[r2SCAN with hybrid band edges] Al0.5Hf0.5O1.27N0.32 gate dielectric on GaN (remark: a learned potential made the glass): hole injection barrier = 0.541 eV
[r2SCAN+rVV10] arsenic oxychloride (AsOCl) in P2_1/c, no. 14: E above hull = 5 meV/atom, cohesion energy = 3.53 eV/atom, theoretical density = 3.23 g cm⁻³
[r2SCAN meta-GGA] Fr3KF4 in Cmmm, no. 65: E above hull = 36 meV/atom, theoretical density = 6.08 g cm⁻³, formation energy per atom including spin-orbit coupling = -2.771 eV/atom
[r2SCAN meta-GGA] CaFe4Ge6 in I-42m, no. 121: formation energy from the elements = -0.06 eV/atom
[r2SCAN+U] SnMo5O8 in P2_1/c, no. 14: effective mass of holes at an angle of 19° to [101] = 5.2 m0, effective mass of holes at an angle of 4° to [10−1] = 10 m0, b-axis hole mass mh,b = 17 m0
[DFT-LDA] Cu2MnAl Heusler alloy in Fm-3m, no. 225: average volume per atom = 12.0 Å³/atom; vs experimental value: volume 13.17 Å³/atom (diffraction)
[r2SCAN meta-GGA] Ca2MgInN in P4/mmm, no. 123: B0 = 58 GPa
[r2SCAN with HSE06 band edges] CaIn2F8 in C2/m, no. 12, Nd_Ca center: luminescence band width at 300 K for capture of a hole by the defect with charge 0 = 0.87 eV
[r2SCAN+U] Sr2NiRhO6 in Fm-3m, no. 225: theoretical density = 5.98 g cm⁻³
[DFT (PBEsol)] L12 AuCu3 in Pm-3m, Ni substituting for Cu, 1 in 24: substitution energy E_sub = 0.07 eV
[HSE06 hybrid DFT] AgCuHgGeSe4 in I-4: calculated min. direct gap = 0.42 eV, calculated Eg^SOC = 0.34 eV
[HSE06 + SOC] BaBiSe2F in P4/nmm, no. 129: intrinsic a-axis conductivity normalised by the relaxation time τ at 300 K = 0.00047 ×10¹⁸ per Ω m s, intrinsic a-axis conductivity normalised by the relaxation time τ at 600 K = 0.17 ×10¹⁸ per Ω m s, intrinsic a-axis conductivity normalised by the relaxation time τ at 900 K = 1.4 ×10¹⁸ per Ω m s
[r2SCAN+rVV10] Ba2IrCuN in P4/mmm, no. 123: daylight transmission at 10 nm thickness = 38 %, width of the hyperbolic frequency range = 0.00 eV, ⟨ε2^inter⟩ (800–2500 nm) = 9.2
[r2SCAN+rVV10] stannite Ag2ZnSnTe4: phonon band center = 107 cm^-1, Debye temperature ΘD based on the mean phonon frequency ⟨ω⟩ = 204 K, largest phonon band gap = 0 cm^-1, ZPVE = 19.8 meV/atom, constant-volume specific heat capacity at 298 K = 0.213 J/(g K)
[r2SCAN meta-GGA] La2Mg4PdAg in Amm2, no. 38: imaginary part of the interband dielectric function at 3 eV = 6.6, imaginary part of the interband dielectric function at 5 eV = 5.0
[PET-OMat-S (machine-learned potential)] W2RuN in P-6m2: lowest ω_opt(Γ) (< 0 if imaginary) = 96.18 cm^-1